Simulation summary

| formula | space group | case | observed | theory | remark | result |
|---|---|---|---|---|---|---|
| SrCaSeS | No. 160 | - | - | r²SCAN and r²SCAN+rVV10 | signs depend on the cell's orientation | ions' part of the Pockels coefficient (r33) 0.21 pm/V; ions' part of the Pockels coefficient (r22) 0.04 pm/V; ions' part of the Pockels coefficient (r13) 0.06 pm/V; ions' part of the Pockels coefficient (r51) 0.05 pm/V |
| Mg3CoAl3Si2 | No. 189 | - | - | DFT-r2SCAN | - | interband ε2 (0.5 eV) 15; interband ε2 (0.75 eV) 5.8; interband ε2 (1 eV) 7.1; interband ε2 (1.25 eV) 13; interband ε2 (1.5 eV) 23; interband ε2 (2 eV) 29 |
| Ir5LiAl4 | No. 123 | - | - | DFT-PBEsol | - | density of states within about 0.2 eV of the Fermi level 0.295 states/eV per atom; shear modulus (Hill average) 127.2 GPa; Young's modulus (Hill average) 321.2 GPa; elastic constant C11 395.7 GPa; elastic constant C12 138.5 GPa; elastic constant C13 141.9 GPa |
| 2H-stannic sulfide | No. 164 | O replacing S (OS), at the allowed chemical potentials that minimize its formation energy | - | r²SCAN+rVV10 with HSE06 band edges | - | formation energy with Fermi level in mid gap 0.71 eV |
| MgPd8Zn2 | No. 12 | - | - | DFT-r2SCAN | - | resistivity times mean free path along worst axis 24.2 ×10⁻¹⁶ Ω m² |
| SrMgLa2O5 | No. 71 | - | - | TASK | - | calculated band gap 4.26 eV |
| HgSO4 (mercury(II) sulfate) | No. 31 | - | volume = 12.59 Å³/atom (diffraction) | DFT-PBEsol | - | volume 12.8 Å³ per atom |
| La2PtSi3 | No. 191 | - | - | DFT-r2SCAN | - | elastic constant (C11) 225 GPa; elastic constant (C12) 67.1 GPa; elastic constant (C13) 52.1 GPa; elastic constant (C33) 151 GPa; elastic constant (C44) 57.8 GPa |
| PuOs3B2 | No. 191 | - | - | DFT-r2SCAN | - | nearest neighbours (Os–B) 2.19 Å; nearest neighbours (Pu–Pu) 2.97 Å |
| Rb3NdBi2S6 | No. 12 | - | - | r²SCAN+rVV10 | - | mean Bader charge (Rb) 0.80 e; mean Bader charge (Nd) 1.96 e; mean Bader charge (Bi) 1.38 e; mean Bader charge (S) -1.19 e |
| ScSbTe | No. 129 | - | - | DFT-PBEsol | - | volume 25.9 Å³ per atom |
| tetradymite-type Bi2Te2Se | - | +1.5% uniaxial strain parallel to [11-20] | Bi2Te2Se (R-3m): band gap = 0.3 eV (n-type) | PBE0 | - | calculated smallest direct gap 1.081 eV |
| CsRbTeF6 | P3 | +1% biaxial strain in the (0001) plane, other dimensions held | - | DFT-PBEsol | - | static dielectric constant 10.2 |
| V2SiO5 | No. 70 | at a temperature of 300 K | - | r²SCAN+U | - | median speed (heat carriers along the worst direction) 2.8 km/s; median lifetime (heat carriers along the worst direction) 8.4 ps |
| D03-ordered triiron aluminide | - | - | - | vdW-DF2 | - | volume 12.4 Å³ per atom |
| 1T-HfSe2 | P-3m1 | - | - | rVV10 | - | lowest optical phonon at the zone centre (negative if imaginary) 84.67 cm⁻¹; mean lattice thermal conductivity at 300 K 5.906 W/(m K); lattice thermal conductivity across the c axis at 300 K 7.990 W/(m K); mean lattice thermal conductivity at 300 K with a single isotope of each element 5.949 W/(m K) |
| InF3 (indium trifluoride) | No. 167 | - | band gap = 8.2 eV | GW (G0W0 from r²SCAN) | - | calculated band gap 8.56 eV |
| C13H8F2N4S | C2/c | - | - | r²SCAN+rVV10 | - | mean electron effective mass 4.40 electron masses |
| YBiO2S | P3m1 | - | - | DFT-r2SCAN | - | mean Bader charge (Y) 2.17 e; mean Bader charge (Bi) 1.82 e; mean Bader charge (O) -1.35 e; mean Bader charge (S) -1.28 e |
| PbBiO2I (lead bismuth oxyiodide) | No. 63 | - | - | DFT-r2SCAN | - | electrons per atom (filled shells, Bi 6p) 1.5; band centre from the valence band top (filled shells, Bi 6p) -3.43 eV; electrons per atom (filled shells, O 2p) 5.0; band centre from the valence band top (filled shells, O 2p) -2.67 eV; electrons per atom (filled shells, I 5p) 5.4; band centre from the valence band top (filled shells, I 5p) -1.22 eV |
| Y3Pd2Al9 | No. 71 | - | - | DFT-r2SCAN | metallic, and in good metals electrons carry most of the heat | bulk over shear modulus 1.55; longitudinal sound speed 6.12 km/s; transverse sound speed 3.60 km/s; mean sound speed 3.99 km/s; Debye temperature 448 K; minimum lattice thermal conductivity 1.1 W/(m K) |
| ordered W0.5Mo0.5I2 | No. 36 | - | - | DFT-HSE06 | - | calculated band gap 2.66 eV |
| two-layer In2S5 | - | - | - | r²SCAN+rVV10 | this method failed a lab check: work of separation | work of separation 0.369 J/m² |
| amorphous ZrO2 | - | electrons trapped by the film itself | - | DFT-HSE06 | this method missed its lab check; a learned potential made the glass; only 3 of 6 sites gave a value; often inside a band | standard deviation over sites of the vertical level above valence band (charge -1 to -2) 0.02 eV |
| Lu2MgGe2 | No. 127 | electrons in the conduction band | - | HSE06+SOC | - | Seebeck coefficient at 600 K (doping 1e+18 per cm³) 6 μV/K; Seebeck coefficient at 600 K (doping 1e+19 per cm³) 6 μV/K; Seebeck coefficient at 600 K (doping 1e+20 per cm³) 6 μV/K; Seebeck coefficient at 600 K (doping 1e+21 per cm³) 5 μV/K |
| Co3Mo | No. 194 | with the lattice vectors of Co3Ni | - | PBEsol+DMFT | - | largest lasting moment of a d shell in the paramagnet 0.188 μB; largest instantaneous moment of a d shell 1.744 μB; mass enhancement of the quasiparticles 1.445 |
| UVSe3 | No. 62 | - | - | DFT-r2SCAN | - | mean Bader charge (U) 1.96 e; mean Bader charge (V) 1.27 e; mean Bader charge (Se) -1.08 e |
| Al2GaPAs2 | No. 44 | - | - | DFT-PBEsol | - | calculated band gap 1.33 eV |
| Ba4P2S | No. 227 | - | - | r²SCAN+rVV10 | - | gap slope with pressure -4.3 meV/GPa; calculated gap slope with log volume 0.13 eV; calculated least direct gap slope with log volume 0.13 eV; hydrostatic bulk modulus 30.4 GPa |
| Cu2MoBr6 | No. 148 | under biaxial strain of +1.2% in the (0001) plane | - | r²SCAN+D3(BJ) | - | calculated band gap 0.00 eV |
| MgIr2In | No. 225 | - | - | DFT-r2SCAN | - | elastic constant (C11) 269 GPa; elastic constant (C12) 143 GPa; elastic constant (C44) 117 GPa |
| Ca2Bi2O2Se3 | C2/m | - | - | DFT-r2SCAN | - | energy above hull 17 meV/atom; cohesive energy 4.10 eV/atom; density 6.13 g/cm³; formation energy with spin-orbit coupling -1.582 eV/atom |